Calculated properties

We ran a fit to the RPA's screening (on r²SCAN's bands) on orthorhombic tin dioxide (SnO₂) (Imm2) and found that its inverse range of the screening is 1.43 Å⁻¹.
As measured, RbCl (Fm-3m) has a volume of 35.60 Å³/atom (diffraction). We ran PBE on rocksalt rubidium chloride and found that its volume is 37.6 Å³ per atom.
When unstrained AlAs (zinc blende, F-43m) is measured, the electron mass is 0.71 m_e (density-of-states). We ran r²SCAN on aluminum arsenide (AlAs) (-1.2% uniaxial strain along [110]) and found that its mean electron mass is 0.32 electron masses.
We ran PBEsol on hexagonal OsPZr (P6̄2m) and found that its logarithmic mean energy of the phonons that couple is 10.8 meV, its London penetration depth without defects is 106 nm, its coherence length without defects is 5 nm, its spread of the superconducting gap over the Fermi surface is 26 %, its product of λ and the phonons' mean square energy is 569 meV² and its depairing current density without defects is 173 MA/cm².
When rhombohedral ordered Sc₀.₅Al₀.₅N (R3̄m) (+2% biaxial strain in the (11-20) plane) is calculated with PBE, the hole mass (harmonic mean over directions) is 0.469 m_e, the energy relative to the unstrained cell is 11.92 meV/atom and the mean in-plane stress, positive in tension is 9.453 GPa.
We ran r²SCAN on cubic Lu₂NiPd (Fm3̄m) and found that its energy of formation is -0.66 eV per atom.
We ran r²SCAN+rVV10 on CoSeBr2 (Immm) and found that its net moment is 0.00 μB per atom.
We ran PBEsol on fergusonite LaNbO4 (C2/c) (at 4 GPa) and found that its longest distance from La to its first shell of neighbours is 2.529 Å and its change in volume is -2.877 %.
When tetragonal B₄Co₂Ir₂Tm (P4₂) is calculated with PBE, the volume is 11.3 Å³ per atom.
We ran DD-RSH-CAM with spin-orbit coupling on CdGaAlTe4 (I-4) and found that its calculated excess of the least direct gap over the band gap by DD-RSH-CAM is 0.18 eV.
Measurements on unstrained GeTe (R3m) find a shear modulus of 20 GPa (resonant ultrasound spectroscopy at room temperature) and a Young's modulus of 50.9 GPa (resonant ultrasound spectroscopy at room temperature). Measurements on unstrained GeTe (rhombohedral, R3m) find a Poisson's ratio of 0.25 (ceramic, 300 K, derived from ultrasonic sound velocities). We ran PBEsol on rhombohedral germanium telluride (+2% biaxial strain in the (11-20) plane) and found that its shear modulus (Hill average) is 28.00 GPa, its Young's modulus (Hill average) is 66.80 GPa, its energy relative to the unstrained cell is 5.989 meV/atom, its mean in-plane stress, positive in tension is 1.722 GPa and its Poisson's ratio (Hill average) is 0.193.
In experiments on CoB (orthorhombic, Pnma), the density is 7.25 g/cm³. We ran r²SCAN on orthorhombic cobalt monoboride (CoB) (Cmcm) and found that its density is 7.59 g/cm³, its energy above competing phases is 20 meV/atom, its cohesive energy is 5.73 eV/atom and its states at Fermi level is 0.31 per eV per atom.
We ran r²SCAN on hexagonal lanthanum sulfide bromide (LaSBr) (P6̄2m) and found that its volume is 26.1 Å³ per atom.
When trigonal lutetium oxysulfide (Lu₂O₂S) (P3̄m1) is calculated with r²SCAN, the shear modulus is 76 GPa and the Young's modulus is 193 GPa.
When trigonal CHfN₂Nb₂ (P3̄m1) is calculated with PET-OMat-S (machine-learned potential), the lowest optical phonon at the zone centre (negative if imaginary) is 84.61 cm⁻¹.
We ran at 0 K, r²SCAN on Rb2ThF6 (P-62m) and found that its largest clamped Pockels coefficient r is 1.11 pm/V, its clamped n³r in the best direction is 3.8 pm/V and its largest clamped n³r over the permittivity along the field is 0.64 pm/V.
When rhombohedral I₈P₃Y₈ (R3̄m) is calculated with r²SCAN+rVV10, the energy of formation is -1.61 eV per atom.
We ran r²SCAN+U on Li2FeSiO4 (Pc) and found that its energy of formation is -2.48 eV per atom.
When B2 ruthenium aluminide (+4.5% shear strain between [110] and [001]) is calculated with r²SCAN, the lowest optical phonon at the zone centre (negative if imaginary) is 293.9 cm⁻¹, the electron-phonon coupling constant λ is 0.398 and the electrons' mean free path at 300 K is 8.458 nm.
Measurements on CLi (Immm) find a bulk modulus of 39 GPa (powder, synchrotron XRD in a diamond anvil cell). We ran r²SCAN on orthorhombic CLi (Immm) and found that its bulk modulus is 44 GPa.
We ran HSE06 on Cu2MgS2 (I-42d) and found that its calculated band gap is 2.81 eV.
We ran r²SCAN on Li5Nd9Ti16O48 (Pm) and found that its volume is 11.6 Å³ per atom.
When orthorhombic Cu₂Se₄SiTl₂ (Ibam) is calculated with r²SCAN+rVV10, the net moment is 0.00 μB per atom.
When orthorhombic AuCsO₅Te (Cmcm) is calculated with r²SCAN, the volume is 18.8 Å³ per atom.
We ran LDA on a sheet of NbMoS4 (C2/m) (2 layers) and found that its cleavage energy is 0.35 J/m².
In experiments on unstrained Cu (cubic, Fm-3m), the density is 8.96 g/cm³ (298 K). In experiments on unstrained Cu (fcc, Fm-3m), a = 3.615 Å (precise measurement). When copper (Cu) (+2% uniaxial strain along [111]) is calculated with PBEsol, the lattice constant a is 3.574 Å, the density is 9.246 g/cm³, the mean distance to the nearest neighbour is 2.506 Å, the shortest distance from Cu to its first shell of neighbours is 2.506 Å, the longest distance from Cu to its first shell of neighbours is 2.549 Å and the mean transverse strain is -0.520 %.
When SrTiO3 (cubic perovskite, Pm-3m) is measured, the electronic permittivity is 5.1 (single crystal, ellipsometry). When SrTiO3 (cubic, Pm-3m) is measured, the refractive index is 2.41 (mean index). When SrTiO3 (phase not stated) is measured, the size of the birefringence is 0.0024 (single crystal, fully 18O-substituted, approximate low-temperature maximum, under 1.40 kV/cm along [110], rotating analyzer). We ran PBEsol on rhombohedral strontium titanate (SrTiO₃) (R3m) and found that its mean electronic relative permittivity is 6.238, its long-wavelength refractive index (mean over directions) is 2.498 and its birefringence (extraordinary less ordinary index) is -0.018.
We ran r²SCAN on cubic AsSi₃Th₄ (Pm3̄m) and found that its resistivity at 300 K of a square wire 8 nm wide in r2SCAN is 51.8 μΩ cm.
We ran r²SCAN on tetragonal zircon bismuth vanadate and found that its energy of formation is -2.12 eV per atom.
When GaB3P4 (P-43m) is calculated with PBEsol (remark: doubtful: the gap is so narrow that the bands may be inverted), the mean electron mass is 0.22 electron masses.
We ran PBEsol+SOC on LaCo2B2 (I4/mmm) (+1% uniaxial strain along [001]) and found that its density of states within about 0.2 eV of the Fermi level is 0.436 states/eV per atom.
When Nb2ZrCN2 (P3m1) is calculated with WC, the calculated band gap is 0.00 eV.